The measured first electron affinity of Sr is 0.052 eV. The first electron affinity of Al is 0.43 eV. What is the first electron affinity of Pr? It is 0.11 eV. What is the first electron affinity of Zn? It is zero or negative, since the atom doesn't bind an extra electron. Te has a first electron affinity of 1.97 eV. The measured first electron affinity of Pb is 0.36 eV. Fe has a first electron affinity of 0.15 eV. The element Tl has a first electron affinity of 0.32 eV. Ar has no positive first electron affinity: its atomic anion is unbound. Lu has a first electron affinity of 0.24 eV.